Computed values

1. CuNbRe₂S₄ (P-1, No. 2): PBE net spin moment 0.00 Bohr magnetons per atom
2. TlVO₃ (Pbcm, No. 57): r2SCAN+rVV10 net spin moment 0.00 Bohr magnetons per atom
3. LiSrTeF (P4/nmm, No. 129): r2SCAN net spin moment 0.00 Bohr magnetons per atom
4. K₂NiP (Cmcm, No. 63): r2SCAN (remark: the magnetic order is undecided) net spin moment 0.25 Bohr magnetons per atom
5. Ba₂Hg₃O₄I₂ (C2/m, No. 12): r2SCAN net spin moment 0.00 Bohr magnetons per atom
6. TiPtZn₂ (F-43m, No. 216): r2SCAN+rVV10 net spin moment 0.00 Bohr magnetons per atom
7. Ta2WH2 (Imm2): r2SCAN net spin moment 0.00 Bohr magnetons per atom
8. Cs₃Au₃P₂ (R-3m, No. 166): r2SCAN+rVV10 net spin moment 0.00 Bohr magnetons per atom
9. pyrochlore Lu₂Mn₂O₇: r2SCAN+U (remark: the magnetic order is undecided) net spin moment 0.55 Bohr magnetons per atom [measured: saturation moment per atom = 0.4727 μB (powder, 5 K, magnetization versus field)]
10. ordered CuTe₀.₅Se₀.₅ (P4mm, No. 99): r2SCAN+rVV10 net spin moment 0.00 Bohr magnetons per atom
11. PbAlF5 (P21/m): r2SCAN net spin moment 0.00 Bohr magnetons per atom
12. Ba₂ZrPoO₆ (Fm-3m, No. 225): r2SCAN net spin moment 0.00 Bohr magnetons per atom
13. WOsGe (F-43m, No. 216): r2SCAN net spin moment 0.00 Bohr magnetons per atom
14. Ca₃Y(BO₃)₃ (Amm2, No. 38): r2SCAN net spin moment 0.00 Bohr magnetons per atom
15. TaO₂(CNO) (C2/m, No. 12): r2SCAN+rVV10 net spin moment 0.00 Bohr magnetons per atom
16. LaMgCuSb₂ (P3m1, No. 156): r2SCAN net spin moment 0.00 Bohr magnetons per atom